Calculations on GaAlPoTe4 in I-4 with a fit to the RPA's screening (on r2SCAN's bands) yield a range-separation parameter μ of 1.15 Å⁻¹.
Calculations on AuCuHgI4 in #16 (with the lattice vectors of AgCuHgI4) with DFT-PBE yield an orientationally averaged effective hole mass (harmonic average) of 0.427 m0.
With DFT-r2SCAN, we obtain for Y2O2S in P63/mmc a net spin moment of 0.00 μ_B/atom.
With r2SCAN+rVV10, we obtain for TlSbO3 in Fd-3m a calculated density of 8.41 g/cm^3, an E_compound − E_competing phases of 49 meV per atom and a cohesive energy of 4.12 eV/atom.
Calculations on BiCdO2I in Cmcm with r2SCAN+rVV10 yield a calculated density of 7.74 g/cm^3, an E_compound − E_competing phases of 29 meV per atom and a cohesive energy of 3.37 eV/atom.
With DFT-r2SCAN, we obtain for GeNTi2 in #194 a ρ(300 K) for 8 nm × 8 nm wire from r2SCAN of 23.1 uOhm cm.
With RPBE, we obtain for AsGa5P4 in #44 an orientationally averaged effective hole mass (harmonic average) of 0.192 m0.
Calculations on Mg2PdSr in #63 with DFT-r2SCAN yield a fraction of incident solar radiation absorbed by a flat surface of 28 %, a −ε_1/ε_2 at 633 nm of 1.35, a reflectivity at 633 nm of 73 %, a daylight transmittance at a film thickness of 10 nm of 45 %, a polarization-dependent reflectance difference (633 nm) of 21 points and a mean interband contribution to Im ε between 800 and 2500 nm of 34.3.
With r2SCAN+rVV10, from the optical spectrum, we obtain for BaCu4As2 in R-3m a conduction-electron plasma energy of 3.03 eV.
Calculations on H2Ta in #186 with DFT-PBEsol yield a line resistivity at 8 nm linewidth and 300 K (square cross-section) of 13.1 uOhm cm.
Calculations on CGeMo2 in #194 with DFT-PBEsol yield a phonon-induced electrical resistivity parallel to the basal plane at 300 K of 28.73 uOhm cm, a c-axis electron-phonon resistivity at 300 K of 38.92 uOhm cm, a λ_e-ph of 0.793 and an electron mean free path at 300 K of 3.214 nm.
With DFT-r2SCAN, we obtain for LuAcBe2Si2 in P63/mmc a maximum local moment m_max of 0.15 μB, a μ_0M of 0.09 T, an absolute DOS spin polarization at E_F of 30 % and a FM stabilisation energy against the most favourable competing order of 35 meV per magnetic atom.
Calculations on Ag2HgS4Sn in #82 with r2SCAN+rVV10 yield an E_compound − E_competing phases of 16 meV per atom.
With DFT-r2SCAN, we obtain for HSTl in #11 a r2SCAN electronic dielectric constant of 6.95.
With DFT-PBE, we obtain for B5LuTa4 in #74 a calculated density of 12.62 g/cm^3, an E_compound − E_competing phases of 29 meV per atom, a cohesive energy of 7.53 eV/atom and a DOS at E_F of 0.29 per eV per atom.
With DFT-PBEsol, we obtain for GeO4Te in #65 a static relative permittivity of 167.3.
Calculations on HfTe3 in P21/m with r2SCAN, from the optical spectrum yield a conduction-electron plasma energy of 3.89 eV.
With DFT-r2SCAN, we obtain for LiCdBS3 in Cc a calculated density of 3.13 g/cm^3 and a cohesive energy of 3.79 eV/atom.
With DFT-r2SCAN, we obtain for As2BaNiRu in #119 (remark: the magnetic order is undecided) a maximum local moment m_max of 0.27 μB, a μ_0M of 0.06 T, an absolute DOS spin polarization at E_F of 27 % and a FM stabilisation energy against the most favourable competing order of 0.0 meV per magnetic atom.
With r2SCAN+rVV10, we obtain for marcasite P2Ru a V/N of 14.5 Å³ per atom. In experiments on it, the volume is 14.42 Å³/atom (diffraction).
With DFT-r2SCAN, we obtain for AsAuBa2 in #31 a net spin moment of 0.00 μ_B/atom.
With DFT-PBE, we obtain for WSiC2 in P63mc a density of states within about 0.2 eV of the Fermi energy of 0.350 states/eV per atom.
Calculations on BaLi4Na in #186 with DFT-r2SCAN yield a net spin moment of 0.00 μ_B/atom.
With DFT-PBEsol, we obtain for MgO2Sr in #123 (remark: doubtful: the cell and its end members may not have kept one structure) a formation energy referenced to the Fm-3m phases of SrO and MgO of 358.7 meV per atom.